With DFT-r2SCAN, we obtain for BiAcRb₂S₄ [P2/m] (2 GPa) (remark: without LO-TO splitting) an ω_max(Γ) of 266 cm^-1.

Calculations on ScLaO₃ [R3̄c] with DFT-r2SCAN (remark: has imaginary modes; without LO-TO splitting) yield an ω_max(Γ) of 697 cm^-1.

Calculations on hexagonal OsB₂ with DFT (LDA) (remark: without LO-TO splitting) yield an ω_max(Γ) of 735 cm^-1.

Calculations on RuNbTa₂ [P4/mmm] ((100) plane strained biaxially by -1.5%) with DFT-HSE06 (remark: without LO-TO splitting) yield an ω_max(Γ) of 267 cm^-1.

Calculations on MgCsPO₄ [Pnma] with DFT-r2SCAN (remark: has imaginary modes; without LO-TO splitting) yield an ω_max(Γ) of 1161 cm^-1.

With DFT-r2SCAN, we obtain for Sr₂OPo [P4/nmm] (remark: without LO-TO splitting) an ω_max(Γ) of 383 cm^-1.

With DFT-r2SCAN, we obtain for InBiAu [F4̄3m] (remark: without LO-TO splitting) an ω_max(Γ) of 93 cm^-1.

Calculations on MgCs₂SiS₄ [I4̄2m] with DFT-r2SCAN (remark: without LO-TO splitting) yield an ω_max(Γ) of 501 cm^-1.

Calculations on NbTaZnO₆ [P2₁2₁2] with DFT-r2SCAN (remark: without LO-TO splitting) yield an ω_max(Γ) of 890 cm^-1.

Calculations on Ti2PtPdGa2 [P-6m2] (at 8 GPa) with DFT-PBEsol (remark: without LO-TO splitting) yield an ω_max(Γ) of 318 cm^-1.

Calculations on KMnSe₂O₈ [P1̄] with DFT-r2SCAN (remark: without LO-TO splitting) yield an ω_max(Γ) of 964 cm^-1.

With r2SCAN+U, we obtain for CrSc₃O₆ [R3̄] (remark: without LO-TO splitting) an ω_max(Γ) of 698 cm^-1.

With DFT-r2SCAN, we obtain for wadeite-type K₂Si₄O₉ (remark: without LO-TO splitting) an ω_max(Γ) of 1205 cm^-1. In experiments on K2Si4O9 (P-1), the highest zone-centre phonon is 1154 cm⁻¹ (powder, micro-Raman).

With DFT-PBEsol, we obtain for ZnSnSb2 [P-4m2] (remark: without LO-TO splitting) an ω_max(Γ) of 204 cm^-1.

Calculations on MoAs₂ [C2/m] ((001) plane strained biaxially by +0.8%) with DFT-PBEsol (remark: without LO-TO splitting) yield an ω_max(Γ) of 300 cm^-1.

Calculations on ordered CdS₀.₅Te₀.₅ [Pmn2₁] (1 GPa) with Stillinger-Weber (force field) (remark: without LO-TO splitting) yield an ω_max(Γ) of 364 cm^-1.

With r2SCAN+rVV10, we obtain for SnSe₂ [Fd3̄m] (remark: without LO-TO splitting) an ω_max(Γ) of 237 cm^-1.

With MACE-MPA-0 (machine-learned potential), we obtain for Hg₃Pb₂S₄Se [Imm2] (remark: without LO-TO splitting) an ω_max(Γ) of 225 cm^-1.

Calculations on In₂Sn₂Te₅ [P3̄m1] with rVV10 (remark: without LO-TO splitting) yield an ω_max(Γ) of 133 cm^-1.

Calculations on GaMn₂Si [P4/mmm] with PET-OMat-S (machine-learned potential) (remark: without LO-TO splitting) yield an ω_max(Γ) of 345 cm^-1.

With DFT-r2SCAN, we obtain for SnZnCu₂S₄ [I4̄] ((001) plane strained biaxially by +2.4%) (remark: without LO-TO splitting) an ω_max(Γ) of 333 cm^-1. As measured, unstrained SnZnCu2S4 (I-4) has a highest zone-centre phonon of 352 cm⁻¹ (single crystal, polarised Raman scattering).

With DFT-HSE06, we obtain for Sc6O [P-31m] (-3% uniaxial strain along [0001]) (remark: without LO-TO splitting) an ω_max(Γ) of 352 cm^-1.

With DFT-PBEsol, we obtain for TlYSSe [P6̄m2] (-3.6% uniaxial strain parallel to [0001]) (remark: without LO-TO splitting) an ω_max(Γ) of 275 cm^-1.

With BLYP, we obtain for Al₂Mg₃Si₃O₁₂ [Ia3̄d] (remark: without LO-TO splitting) an ω_max(Γ) of 1007 cm^-1.